Simulation summary

1. Hg (Cmmm): r2SCAN mean atomic volume 26.4 Å3/atom [measured: Hg (P21/c): volume = 45.13 Å³/atom (diffraction)]
2. SrAu2Ga2 (P4/nmm, No. 129): r2SCAN DOS(EF) (with SOC) 0.41 per eV per atom
3. SrRu2Ga5 (Immm, No. 71): PBEsol mean atomic volume 18.2 Å3/atom
4. Ba4RhO6 (R-3c, No. 167): r2SCAN C11 133 GPa, C12 61.3 GPa, C13 53.9 GPa, C33 170 GPa, C44 38.0 GPa, C14 1.2 GPa
5. Cs2RbAu3 (P4/mmm, No. 123): r2SCAN shifted to the HSE06 gap calculated blueshift of the absorption onset from the bandgap 0.93 eV, direct absorption edge (α = 10 μm⁻¹) 2.22 eV, coefficient of direct absorption for 589 nm light 5.6 per μm, ideal solar conversion efficiency of a 0.5 micron thick PV cell without phonon-assisted absorption 9.9 %
6. Ba2AgAuP2 (P-6m2, No. 187), using the Ba2AgAuAs2 cell parameters: r2SCAN density of states N(E) averaged over approximately EF ± 0.2 eV 0.023 states/eV per atom
7. RuSn4 (110) surface (Ccce, No. 68), 5.5 Å thick film: r2SCAN calculated Eg 0.00 eV
8. orthorhombic MoO3 (100)/cubic AlP (110) interface: r2SCAN+rVV10 ideal work of separation 1.00 J/m², shortest interatomic distance across the interface 1.67 angstrom, interfacial dipole 1.21 eV
9. rhombohedral NiF3 (R-3c, No. 167): r2SCAN lowest zone-center optical phonon frequency (negative if imaginary) -423.6 1/cm
10. Ag2ZnSnS4 (I-4), holes: r2SCAN + spin-orbit coupling (remark: The undoped crystal's own electrons and holes change the coefficient by 10 μV/K or more up to 10¹⁸ per cm³ at 900 K, and the second set's often at heavier doping and lower temperature too. Those values hang on the gap, and on giving electrons and holes the same relaxation time. r2SCAN usually makes a gap too narrow. HSE06 gives these bands a gap of 1.63 eV) highest power factor normalised by the relaxation time at 300 K 11 ×10¹⁰ W/(m K² s), highest power factor normalised by the relaxation time at 600 K 31 ×10¹⁰ W/(m K² s), highest power factor normalised by the relaxation time at 900 K 47 ×10¹⁰ W/(m K² s)
11. Sr2Co(PO4)2 (P21/c, No. 14): r2SCAN+U mean atomic volume 13.5 Å3/atom [measured: volume = 13.48 Å³/atom (diffraction)]
12. BaW6O18 (C2/m, No. 12): r2SCAN+U 5d-projected local density of states at the Fermi level per eV per barium atom 0.008, 5d-projected local density of states at the Fermi level per eV per tungsten atom 0.38, 2p-projected local density of states at the Fermi level per eV per oxygen atom 0.029